Computed values

compound, space group, case, functional, result, expt.
La5ZnPb3, P6_3/mcm, -1.6% isotropic strain within the (0001) plane, HSE06, average DOS within approximately ±0.4 eV of the Fermi level 0.849 states/eV per atom, -
Sc2Co6B, Fm-3m, "neutral vacancy on the Sc sublattice (VSc), cell size N_atoms = 36", r2SCAN+rVV10, average DOS within approximately ±0.4 eV of the Fermi level 0.708 states/eV per atom; spin polarization ratio near the Fermi energy -75.37 %; net spin magnetization integrated over the cell 21.89 μ_B; maximum spin magnetic moment on a single atom 1.294 μ_B, -
Zr5Sb3Se, P6_3/mcm, "P-for-Se substitution (PSe), 1/4 substitution", HSE06, average DOS within approximately ±0.4 eV of the Fermi level 0.469 states/eV per atom, -
Ta3B2, P4/mbm, "Sc-for-Ta substitution (ScTa) (12-fold site), 1/18 substitution", SCAN, average DOS within approximately ±0.4 eV of the Fermi level 0.326 states/eV per atom, -
NiAu4Cu3, Pmmm, -, LDA, average DOS within approximately ±0.4 eV of the Fermi level 0.500 states/eV per atom, -
L21 MnFe2Si, -, -, WC, average DOS within approximately ±0.4 eV of the Fermi level 0.802 states/eV per atom; spin polarization ratio near the Fermi energy 84.60 %; maximum spin magnetic moment on a single atom 2.342 μ_B, -
beta1-trinickel silicide, -, "Sb-for-Si substitution (SbSi), 1/8 substitution", r2SCAN+rVV10, average DOS within approximately ±0.4 eV of the Fermi level 0.573 states/eV per atom, -
Zr3TiWSi3, P-6c2, "neutral Ti-on-W antisite defect (TiW), cell size N_atoms = 32", r²SCAN, average DOS within approximately ±0.4 eV of the Fermi level 0.534 states/eV per atom, -
shandite-type Ni3In2Se2, -, "N-for-Se substitution (NSe), 1/8 substitution", r2SCAN+SOC, average DOS within approximately ±0.4 eV of the Fermi level 0.447 states/eV per atom, -
BaRh3B2, P6/mmm, "Au-for-Rh substitution (AuRh), 1/18 substitution", HISS, average DOS within approximately ±0.4 eV of the Fermi level 0.210 states/eV per atom, -
L12 CrPt3, Pm-3m, -, r²SCAN, average DOS within approximately ±0.4 eV of the Fermi level 1.091 states/eV per atom; spin polarization ratio near the Fermi energy 49.55 %; maximum spin magnetic moment on a single atom 3.180 μ_B; M_orb for the most magnetic atomic species 0.154 μ_B, "ordered moment 2.88 μB (for Cr, polarized neutron diffraction)"
Ba4Sc2TaSnO12, I4/mmm, -, WC, average DOS within approximately ±0.4 eV of the Fermi level 0.511 states/eV per atom, -
YCuTe2O8, P-1, lattice parameters set to YCuW2O8 values, PBEsol, average DOS within approximately ±0.4 eV of the Fermi level 0.217 states/eV per atom, -
Pt2Cu3Ag3, Fmmm, -, PBEsol, average DOS within approximately ±0.4 eV of the Fermi level 0.384 states/eV per atom; shear modulus (VRH average) 51.56 GPa; Young's modulus (Voigt–Reuss–Hill average) 140.7 GPa; maximum zone-centre vibrational frequency of the computational cell 249.7 cm^-1; Poisson's ratio (Voigt–Reuss–Hill average) 0.364; isotropic aggregate VP 4.285 km/s, -
Hf3S5Te, P3m1, "Cl-for-S substitution (ClS) (site 3 of 5), 1/20 substitution", HSE06+D3(BJ), average DOS within approximately ±0.4 eV of the Fermi level 0.210 states/eV per atom, -
TaTiV2Si2, P4mm, -, HSE06, average DOS within approximately ±0.4 eV of the Fermi level 0.312 states/eV per atom, -